First-principles data

- CrRuRh4 (C2/m, #12): r2SCAN plasma frequency ω_p 5.79 eV, root mean square (RMS) electron velocity on the Fermi surface 4.52 ×10⁵ m/s, interconnect figure of merit ρλ 7.35 ×10⁻¹⁶ Ω m², lowest plasma frequency ω_p 5.51 eV, maximum plasma frequency 6.24 eV, figure of merit ρλ along the optimal transport axis 6.63 ×10⁻¹⁶ Ω m²
- Sr3Cr2O8 (C2, #5): r²SCAN+U volume magnetization μ_0M 0.13 T; vs experiment: Sr3Cr2O8 (monoclinic, orbitally ordered, C2/c): saturation moment per atom 0.1515 μB (single crystal, in a saturating field, 1.5 K, pulsed high-field magnetisation)